At the r2SCAN with HSE06 band edges level, Cd on Zn's site in Ag2CdZn3Ga2S8 in P1 (site 1a at 0.49 0.83 0.76, in the growth that favours it most) shows an E_form at the VBM (q = 0) of -0.02 eV.

At the r2SCAN level, LaHg₃ in P6₃/mmc shows a magnetization M of 0.00 μB/atom.

At the r2SCAN+rVV10 with HSE06 band edges level, P6₃/mmc chromium aluminum carbide (101̄0) on Pmn2₁ AgCd₂GaS₄ (010) (remark: this method failed a lab check: a barrier's change between two metals on one substrate) shows a Schottky barrier height for electrons of 0.549 eV and a Schottky barrier height for holes of 1.68 eV.

According to r2SCAN, Ca3GaN3 in Cmcm has an electron mass parallel to the a-axis of 0.21 m₀, a me*[010] of 0.27 m₀ and an electron effective mass along [001] of 0.42 m₀.

According to r2SCAN+SOC, La₂Ni₇ in P6₃/mmc has a MAE density of 0.032 MJ/m³, a magnetocrystalline anisotropy (MCA) of 0.0075 meV per magnetic atom and a magnetic polarization J (spin only) of 0.12 T. As measured, it has a saturation moment per atom of 0.08556 μB (in a saturating field, 4.2 K, magnetisation extrapolated from high field).

According to r2SCAN, Zr3OsO in Cmcm has a bulk elastic modulus of 174 GPa.

According to r2SCAN+rVV10, the (01-18) surface of P2Te2S in R-3m (remark: perhaps lowered by a distortion) has a specific surface energy of 0.18 J m⁻².

At the r2SCAN level, Fe₃NiSi in P2₁3 shows a C11 of 293 GPa, a C12 of 132 GPa and a C44 of 86.1 GPa.

At the PBEsol level, NiCdF₆ in R3̄ ([0001] axis strained uniaxially by +1%) shows a direction-averaged hole mass mh (harmonic mean) of 4.160 m₀, a strain energy of 0.168 meV per atom and a uniaxial stress (tension positive) of 0.488 GPa.

According to r2SCAN with HSE06 band edges, an As_{Si} center in chalcopyrite MgSiP₂ (at the allowed chemical potentials that minimize its formation energy) has an E_form at the VBM (q = +1) of 0.00 eV, an E_form at the VBM (q = 0) of 1.65 eV and an E_form at the VBM (q = -1) of 3.70 eV.

At the r2SCAN+rVV10 level, Zr₃N₂ in Immm shows a density of 6.88 g/cm3, a cohesive energy per atom of 7.17 eV atom⁻¹ and a N(EF) of 0.39 per eV per atom.

According to r2SCAN, BiZrO₄ in Cmmm has an ε″ (interband, 3 eV) of 2.3 and an ε″ (interband, 5 eV) of 1.4.

According to r2SCAN+rVV10, Pm3̄n V₃Sn (110) grown on Fm3̄m gold (111), lattice match 3 has a work of separation of 4.27 J m⁻², a closest atomic contact across the interface of 2.60 Å and a contact potential difference Φ(V₃Sn) − Φ(Au) of -1.30 eV.

At the r2SCAN level, Ba3AgSb2O9 in P-3m1 shows a size of the spin moment per silver atom with spin-orbit interaction included of 0.45 μ_B.

At the r2SCAN level, NpNi₄Au in F4̄3m shows a neptunium 6d occupation number per atom of 3.3, a DOS-weighted average of E − EF over occupied Np 6d states of -3.10 eV, a neptunium 5f occupation number per atom of 4.0, a DOS-weighted average of E − EF over occupied Np 5f states of -0.96 eV, a nickel 3d occupation number per atom of 8.8 and a DOS-weighted average of E − EF over occupied Ni 3d states of -1.66 eV.

At the HSE06 level, a randomly mixed alloy of GeSnS (50% Ge) in Pnma shows a bandgap to the zone-center conduction band edge of 1.65 eV, a separation between the VBM and the conduction-band edge close to wave vector (0, 0.48, 0.09) of 1.69 eV and a separation between the VBM and the conduction-band edge close to wave vector (0, 0.38, 0.22) of 1.70 eV.